Simulation summary

formula  space group  case  theory  calculated bandgap energy [eV]  measured
AgCuSO4  I-4  -  hybrid DFT (HSE06)  2.13  -
CuAu2FrTe2  C2/m  -  hybrid DFT (HSE06)  1.63  -
HfPbO3  R3c  -  DFT (LDA)  2.93  HfPbO3 (perovskite, Pbam): band gap 3.4 eV (optical measurement)
Zn3Mg3S2TeSe3  Cm  -  DD-RSH-CAM  2.88  -
Ag2UO2(SeO3)2  P21/c  -  DFT (r2SCAN)  1.66  -
Ga4ZnAs4S  R3m  -  hybrid DFT (HSE06)  1.50  -
ZrCoCa2O6  P21/c  -  r2SCAN+U  1.51  -
Zn2CoLa8  C2/m  -  DFT (r2SCAN)  0.00  -
LaAgAl5  P4/mmm  -  DFT (r2SCAN)  0.00  -
CrSr4N4  Pnma  -  hybrid DFT (HSE06)  2.04  -
MgNaH3  Pnma  start: r²SCAN  GW (G₀W₀@r2SCAN)  6.22  -
VTaGe  P4/nmm  -  mBEEF  0.00  -